DFT results

| Crystal | Space group | Case | experimental value | Functional | Remark | Result |
|---|---|---|---|---|---|---|
| Ag1 Ba2 Ga4 Pd3 | P-4m2 | - | - | r2SCAN | - | formation energy -0.59 eV/atom |
| BSe | R-3m | -0.8% biaxial strain in the (0001) plane | - | rev-vdW-DF2 | without LO-TO splitting | highest zone-center phonon 1030 cm-1 |
| Al2 Ca1 Te4 | P4/nbm | - | - | r2SCAN+rVV10 with HSE06 band edges | - | p type limit above valence band 0.21 eV; n type limit below conduction band 0.32 eV |
| B4 C1 | Cm | H at the C position, site at 0.57 0 0.92, multiplicity 2, Wyckoff letter a | - | r2SCAN with HSE06 band edges | - | emission width at 300 K (electron capture at charge 0) 0.53 eV |
| Pt10InGa5 | P2/m | - | - | GAM | - | density of states within about 0.4 eV of the Fermi level 0.334 states/eV per atom; energy of mixing from Pt5Ga3 and Pt5In3 in the Pbam structure 25.56 meV/atom |
| hexachlorobenzene (C6Cl6) | - | - | - | optB88-vdW | doubtful | hole mass (harmonic mean over directions) 3.459 m_e |
| C4 Hf2 Ta1 V1 | I4/mmm | - | - | PBEsol | - | lowest optical phonon at the zone centre (negative if imaginary) 160.2 cm⁻¹ |
| Ag3 F1 O4 S1 | P-43m | at p = 4 GPa | - | PBEsol+D3(BJ) | - | lowest optical phonon at the zone centre (negative if imaginary) -32.97 cm⁻¹ |
| Pd3 Pt1 Si4 Y2 | P-4m2 | - | - | r2SCAN | - | volume 17.1 Å³/atom |
| La2Al2GeS8 | Cmc21 | at 300 K | - | r2SCAN | - | frequency below which heat is carried in 100 nm grains (50%) 46 cm-1; frequency below which heat is carried in 100 nm grains (90%) 162 cm-1 |
| I8 In2 Sr1 | I422 | (100) surface | - | r2SCAN+rVV10 | - | surface energy 0.14 J/m2 |
| 4H-SiC | - | Cl–N defect pair (Cl(C)–N(i)) | - | HSE06 | Cl_C–N_i(+2) is lower with its parts further apart | metastable transition level above valence band (+2/+1) 1.46 eV; metastable transition level below conduction band (+2/+1) 1.68 eV |
| Co3 Ni12 Pt1 | P4/mmm | - | - | r2SCAN+SOC | - | spin magnetisation 1.00 T |
| Ba5 F2 N4 Zr1 | Amm2 | - | - | HSE06+SOC | - | undoped Seebeck coefficient with scattering by density of states (900 K) -905 μV/K |
| Ba1 O1 | Amm2 | - | Ba1 O1 (Fm-3m): cohesive energy = 5.12 eV per atom (atomization enthalpy at 298 K, from measured heats, thermochemical cycle); Ba1 O1 (cubic, Fm-3m): density = 5.992 g/cm³ (single crystal, 298 K) | r2SCAN | - | density 4.26 g/cm³; cohesive energy 4.85 eV/atom |
| ZrTiPt | Imma | - | - | r2SCAN | - | shear modulus 81.9 GPa; Young's modulus 212 GPa; Poisson ratio 0.29; density 10.4 g/cm³; hydrostatic bulk modulus 169 GPa; universal anisotropy index 0.50 |
| ZrSiO4 (100) covered by Sn (100) | - | - | - | r2SCAN+rVV10 | - | spacing 2.17 Å |
| Ag2 La1 Si2 | I4/mmm | - | - | r2SCAN | - | vibrational free energy (50 K) 31 meV/atom; vibrational free energy (100 K) 26 meV/atom; vibrational free energy (200 K) 6 meV/atom; vibrational free energy (298 K) -25 meV/atom; vibrational free energy (600 K) -164 meV/atom; vibrational free energy (1000 K) -407 meV/atom |
| Ba2 Cu2 Hg1 O6 Sr1 | P4/mmm | - | - | r2SCAN | - | energy above hull 1 meV/atom; cohesive energy 4.46 eV/atom; density 6.58 g/cm³; formation energy with spin-orbit coupling -1.869 eV/atom |
| Al1 Cu2 Ga1 | Pmmn | - | - | r2SCAN | - | interband ε2 (0.5 eV) 79; interband ε2 (0.75 eV) 60; interband ε2 (1 eV) 43; interband ε2 (1.25 eV) 33; interband ε2 (1.5 eV) 36; interband ε2 (2 eV) 43 |
| NaBi5Ta4O18 | Cm | - | - | r2SCAN | - | shear modulus 62 GPa; Young's modulus 146 GPa |
| Hf | Im-3m | spin polarisation off | Hf (P63/mmc): volume = 22.38 Å³/atom (diffraction) | r2SCAN | - | volume 22.1 Å³/atom |
| Ca2 Cu1 Si1 | R3m | - | - | r2SCAN+rVV10 | - | width of hyperbolic range 0.00 eV; mean interband ε2 from 800 to 2500 nm 26 |
| Bi2 Se7 Sn4 | C2/m | - | - | r2SCAN+rVV10 | - | bulk modulus 38 GPa |
| As3 P1 Sn2 Zn2 | C2 | Ge at the P position, 1 out of 4 | - | rSCAN | doubtful: it includes the strain energy of another functional's geometry | substitution energy 1.19 eV |
| SrYPt2As2 | P63/mmc | - | - | r2SCAN | - | root mean square Fermi speed 0.65 ×10⁶ m/s; coupling weighted logarithmic mean phonon energy 11 meV; coupling weighted root mean square phonon energy 13 meV; lambda times mean square phonon energy 74 meV²; phonon energy below which half of lambda lies 9.8 meV; highest phonon energy 30 meV |
| Bi1 Ti3 | Cmcm | - | - | r2SCAN | - | field gradient Vzz (Bi) 7.02 ×10²¹ V/m²; field gradient's asymmetry (Bi) 0.23; quadrupole coupling size (Bi) 71.6 MHz; highest NQR line (Bi) 11.9 MHz |
| beta-HfMo2O8 | C2/c | -1% biaxial strain in the (001) plane | - | HSE06 | - | volume 12.8 Å³/atom |
| Fe2 I8 Mg1 | C2/m | - | - | r2SCAN+U+rVV10 | - | energy above hull 84 meV/atom; density 4.52 g/cm³; formation energy with spin-orbit coupling -0.474 eV/atom |
| Chevrel-phase Mo3Te4 | - | under biaxial strain of +1.6% in the (11-20) plane, other dimensions fixed | - | HSE06 | - | energy relative to the unstrained cell 3.283 meV/atom; mean in-plane stress, positive in tension 1.208 GPa |
| Ca8PdAu2 | C2/m | - | - | r2SCAN | - | interband ε2 (3 eV) 3.7; interband ε2 (5 eV) 4.9 |
| Au1 Sn2 Sr1 Zn1 | I-4m2 | - | - | r2SCAN | - | states at the Fermi level 0.24 per eV per atom |